- rubidium lithium cadmium fluoride (Rb4LiCd3F12) (space group #229): DFT-r2SCAN real dielectric function ε1(633 nm) 1.6, absorptive part ε2 of the complex permittivity for 633 nm light 0.48
- Ti-Pd-Cu-Ga compound Ti2PdCuGa2 (space group #187): DFT-r2SCAN Ti-site Vzz -5.73 ×10²¹ V/m², asymmetry parameter η of the Ti EFG tensor 0.00, absolute value of eQV_zz/h at the titanium nucleus 34.2 MHz, position of the highest-frequency peak in the titanium NQR spectrum 7.33 MHz, Pd-site Vzz 7.58 ×10²¹ V/m², asymmetry parameter η of the Pd EFG tensor 0.00
- iron germanium telluride (space group #194): r2SCAN+rVV10 magnetic moment per atom 1.16 μ_B/atom; vs measured: saturation moment per atom 0.7391 μB (2 K, vibrating-sample magnetometry)
- lanthanum aluminum vanadium selenide (La3AlVSe7) (space group #173): r2SCAN+rVV10 absolute value of eQV_zz/h at the aluminum nucleus 0.206 MHz, position of the highest-frequency peak in the aluminum NQR spectrum 0.062 MHz, V-site Vzz -0.39 ×10²¹ V/m², asymmetry parameter η of the V EFG tensor 0.00, absolute value of eQV_zz/h at the vanadium nucleus 0.487 MHz, position of the highest-frequency peak in the vanadium NQR spectrum 0.104 MHz
- silver telluride (AgTe5) (space group #63): r2SCAN+rVV10 worst-axis resistivity scaling figure of merit ρ0 × λ 17.1 ×10⁻¹⁶ Ω m²
- BaFeSn2F8 (space group P-1): r2SCAN+U mean atomic volume 16.3 Å3/atom
- Gd-Mg-Co compound GdMg2Co (space group #63): DFT-r2SCAN elastic shear modulus 22 GPa, Young modulus 58 GPa
- sodium aluminum vanadium oxide (Na4AlV3O8) (space group #12): DFT-HSE06 largest sphere-integrated V moment magnitude 1.54 μ_B
- vanadium(II) selenide (space group #194), (10-10) plane strained biaxially by -1.2%: MACE-MPA-0 (machine-learned potential) (remark: not the ground state) mean atomic volume 17.9 Å3/atom; vs measured: unstrained VSe (P63/mmc): volume 16.59 Å³/atom (diffraction)
- Fm-3m TiN(100) on F-43m TaRuSb(100): r2SCAN+rVV10 with HSE06 band edges (remark: this method failed a lab check: a barrier's change between two metals on one substrate) n-type Schottky barrier height 0.541 eV, p-type Schottky barrier height 0.706 eV
- CdIn2Se4 (space group I-42m), holes: r2SCAN+SOC Seebeck coefficient (1e+18 cm⁻³ doping, 900 K) 694 uV/K, Seebeck coefficient (1e+19 cm⁻³ doping, 900 K) 502 uV/K, Seebeck coefficient (1e+20 cm⁻³ doping, 900 K) 311 uV/K, Seebeck coefficient (1e+21 cm⁻³ doping, 900 K) 149 uV/K
- VFeNiAl (space group F-43m): DFT-r2SCAN interband absorption edge 0.45 eV, solar absorptance αs (opaque) 42 %, VLT (10 nm film) 12 %, absorptive part ε2 of the interband dielectric function averaged from 800 to 2500 nm 28
- bismuth indium gallium iodide (BiIn2GaI6) (space group #146): r2SCAN+rVV10 n(Bi 6s) per atom summed over filled states 2.0, mean energy of the filled bismuth 6s states measured from the valence band edge -11.27 eV, n(Bi 6p) per atom summed over filled states 2.3, n(In 5s) per atom summed over filled states 2.0, mean energy of the filled indium 5s states measured from the valence band edge -3.26 eV, n(In 5p) per atom summed over filled states 0.9
- calcium gold arsenide (CaAuAs) (space group #187): DFT-PBEsol wavenumber of the lowest-lying optical phonon at the Brillouin zone centre (negative if imaginary) 18.77 1/cm
- CsCl-type caesium auride (space group #221): DFT-HSE06 a-axis length 4.381 Å; vs measured: a = 4.263 Å (X-ray diffraction)
- Ag-Au-Ni compound AgAuNi10 (space group #12): DFT-r2SCAN average DOS within approximately ±0.4 eV of the Fermi level 1.048 states/eV per atom, spin polarisation in the vicinity of the Fermi level -71.62 %, largest local spin magnetic moment μ_spin 0.797 μ_B
- rhodium tantalum silicide (Rh2TaSi) (space group #139): DFT-r2SCAN Si-site Vzz 3.32 ×10²¹ V/m², asymmetry parameter η of the Si EFG tensor 0.00
- lanthanum palladium phosphide (LaPd7P2) (space group #139): DFT-r2SCAN La-site Vzz -6.19 ×10²¹ V/m², asymmetry parameter η of the La EFG tensor 0.00, absolute value of eQV_zz/h at the lanthanum nucleus 30.8 MHz, position of the highest-frequency peak in the lanthanum NQR spectrum 6.61 MHz, P-site Vzz 1.64 ×10²¹ V/m², asymmetry parameter η of the P EFG tensor 0.00
- Ru-Bi compound RuBi4 (space group #125): r2SCAN+rVV10 ΔHf 0.08 eV/atom
- α-lithia, Cu_i defect: r2SCAN with HSE06 band edges charge-state transition level (+2/+1) referenced to the VBM 1.39 eV, charge-state transition level (+2/+1) under the CBM 5.26 eV, charge-state transition level (0/-1) referenced to the VBM 6.06 eV, charge-state transition level (0/-1) under the CBM 0.60 eV
- lithium holmium antimonide (Li3HoSb2) (space group #164): DFT-r2SCAN average net Bader charge per Li atom 0.86 e, average net Bader charge per Ho atom 1.67 e, average net Bader charge per Sb atom -2.12 e
- Ir-Co compound Ir3Co (space group #139), (100) surface plane, 3.7-Å-thick slab: DFT (LDA) average DOS within approximately ±0.2 eV of the Fermi level 1.935 states/eV per atom, spin polarisation in the vicinity of the Fermi level -15.30 %, largest local spin magnetic moment μ_spin 1.609 μ_B
- (Ta2O5)0.562(SrO)0.438 glass: r2SCAN+rVV10 (remark: a learned potential made the glass) mass density ρm 7.061 g/cm³, Young modulus 85.701 GPa, average cation coordination number 6.335, mean bond length ⟨d⟩ 2.196 Å, energy of formation ΔEf -3.161 eV/atom
- cobalt titanium selenide (CoTi2Se4), slab cut parallel to the (110) plane, ~10 Å thick: optPBE-vdW average DOS within approximately ±0.2 eV of the Fermi level 0.562 states/eV per atom, spin polarisation in the vicinity of the Fermi level -20.70 %, largest local spin magnetic moment μ_spin 0.819 μ_B
- Ag-Cu-Zn compound AgCu3Zn4 (space group #123), Zn_Cu[0] defect (site 3 of 3), periodic cell with 32 atoms: DFT (LDA) average DOS within approximately ±0.4 eV of the Fermi level 0.248 states/eV per atom
- francium cobalt selenide (FrCo5Se8) (space group #12): DFT-r2SCAN average QTAIM atomic volume of Fr 34.6 Å3, average QTAIM atomic volume of Co 10.4 Å3, average QTAIM atomic volume of Se 23.4 Å3
- Y12Fe2Ni2CuPb (space group #71): DFT-r2SCAN maximum local magnetic moment 2.08 μ_B, spontaneous magnetization 0.00 T, absolute value of the spin polarization at EF 0.00 %, lowest energy among non-FM spin configurations, referenced to FM -15 meV per magnetic atom
- V-Co-Ni compound VCo5Ni6 (space group #71): DFT-r2SCAN spontaneous magnetization 1.03 T, spin polarization ratio at the Fermi level -46 %
- iron cobalt germanide (Fe6CoGe) (space group #139): DFT-r2SCAN maximum local magnetic moment 2.81 μ_B, spontaneous magnetization 2.19 T, absolute value of the spin polarization at EF 32 %, lowest energy among non-FM spin configurations, referenced to FM 166 meV per magnetic atom
- Mn2Zr2CGe2 (space group #139): DFT-HSE06 theoretical E_gap 0.00 eV
- La-Ir-Sn compound LaIrSn2 (space group #71): DFT-r2SCAN L* 72, a* (CIELAB colour) -1, CIELAB yellow-blue coordinate b* 1, CIELAB chroma C* 1
- ditin(II) oxide sulfate (space group #114), La_Sn defect, 8e site at (0.01, 0.16, 0.13), most favorable growth conditions for the defect: r2SCAN with HSE06 band edges (remark: further charges may be stable) formation energy E_f of the defect with charge +1 for a Fermi level at the top of the valence band -0.49 eV